First-principles data

When ZnTe doped to 10^19.1 cm⁻³ with phosphorus and grown at 1000 °C with the anion chemical potential a fraction 0.4 of the way from the anion-poor to the anion-rich limit is calculated with r2SCAN, the log₁₀(p/cm⁻³) is 19.11, the EA − EV is 0.0447 eV and the chemical-potential supersaturation is -0.623 eV.
We ran r²SCAN on RuTc3Sc2 (P63/mmc) and found that its crystal density is 8.09 g/cm^3, its decomposition energy ΔEd (compound minus competing phases) is -6 meV atom⁻¹, its cohesive energy per atom is 5.89 eV/atom and its N(EF) is 1.02 per eV per atom.
When Pb3MgLi2 (P4/mmm) (wavelength: 413, thickness: 10) is calculated with r²SCAN, the plasma energy (minimum over polarisation directions) is 7.85 eV, the intermediate-to-maximum principal plasma frequency ratio is 1, the reflectance at 413 nm is 50 %, the localised surface plasmon Q factor (−ε1/ε2) for 413 nm light is 0.45, the L* is 96 and the CIELAB red–green component is -6.
When Th2K2P3F (R-3m) is calculated with r²SCAN, the total magnetic moment per atom is 0.00 μB/atom.
We ran r²SCAN on MnCsN2 (Fd-3m) and found that its crystal density is 5.49 g/cm^3, its cohesive energy per atom is 3.70 eV/atom and its N(EF) is 0.45 per eV per atom.
We ran r2SCAN+rVV10 on Mn2RbHTe2 (P4/mmm) and found that its shear modulus μ is 23 GPa and its modulus of elasticity in tension is 55 GPa.
When BaSe (Fm-3m) (on the lattice of BaS) is calculated with PBE0@PBE, the computed band gap Eg is 3.18 eV. Experiment gives unstrained BaSe (NaCl type, Fm-3m) a band gap of 3.42 eV (single crystal, 2 K, indirect, X conduction band to Gamma valence band).
When CuScS2 (P3m1) (+0.8% strain applied along the [0001] axis) is calculated with rev-vdW-DF2, the mh* (harmonic average over directions) is 0.483 m_0, the strain energy is 0.424 meV atom⁻¹ and the tension-positive uniaxial stress is 0.995 GPa.
We ran HSEsol on FrKAu2Cl6 (P21/m) and found that its computed band gap Eg is 2.01 eV.
We ran r2SCAN+rVV10 on AgFeCl3 (Cc) and found that its maximum altermagnetic spin splitting is 0.04 eV, its average altermagnetic spin splitting is 0.011 eV and its energy by which the lowest altermagnetic ordering is favored over its best non-AM competitor is 12.5 meV per magnetic atom.
We ran PBEsol on GeSiC2 (P-4m2) (+0.5% uniaxial strain along [001]) and found that its bulk modulus K is 202 GPa.
When ordered CsAu2Sb0.5P0.5 (I-4m2) is calculated with HSE06, the total magnetic moment per atom is 0.00 μB/atom.
When ordered Ba0.5Sr0.5HfS3 (P-6m2) is calculated with PBE, the formation energy per atom is -1.73 eV/atom.
When UO3 (C2/m) is calculated with r²SCAN, the cell volume per atom is 16.6 Å³ per atom. In the lab, UO3 (Pm-3m) shows a volume of 18.06 Å³/atom (diffraction).
When Li2Si4O9 (R3) is calculated with r2SCAN+rVV10, the formation energy per atom is -2.88 eV/atom.
When wurtzite ZnO (+2.25% uniaxial deformation along [0001], cell otherwise fixed) is calculated with MACE-MPA-0 (machine-learned potential), the min. optical phonon freq. at Γ (imag. as negative) is 93.07 cm⁻¹.
When ordered K1.5Li0.5S (R32) is calculated with HSE06, the computed band gap Eg is 3.40 eV.
When SbOF (P21/m) is calculated with r2SCAN+rVV10, the crystal density is 5.00 g/cm^3, the decomposition energy ΔEd (compound minus competing phases) is 38 meV atom⁻¹ and the cohesive energy per atom is 4.08 eV/atom.
We ran r2SCANh on ZnFeRbAs2 (I-4m2) and found that its cell volume per atom is 24.0 Å³ per atom.
We ran r²SCAN on Zr4GdC5 (P4/nmm) and found that its formation energy per atom is -0.77 eV/atom.
We ran r2SCAN+rVV10, against HSE06's band edges on a P dopant on a S site (P_S) in ZnCu2SiS4 (Pnma) and found that its acceptor ionization energy ΔEA from the valence band edge is 0.17 eV and its ionization energy of the deepest defect level, measured from the nearer band edge is 0.17 eV.
We ran r2SCAN+rVV10 on SrGe2Br4 (P-3m1) and found that its formation energy per atom is -1.21 eV/atom.
We ran MACE-MPA-0 (machine-learned potential) on AlCo8Nb2Ta (Cm) and found that its Voigt–Reuss–Hill shear modulus is 83.82 GPa, its Young's modulus (Voigt–Reuss–Hill average) is 223.8 GPa, its Γ-point frequency of the computational cell's topmost phonon branch is 405.9 cm⁻¹, its energy of mixing ΔE_mix (reference states: Ta3Co8Al and Nb3Co8Al, both in space group C2/m) is -1.585 meV atom⁻¹, its isotropic Poisson ratio (VRH) is 0.335 and its vL (polycrystal) is 5.917 km s⁻¹.
When GaPd2LiO6 (C2/c) is calculated with r²SCAN, the total magnetic moment per atom is 0.00 μB/atom.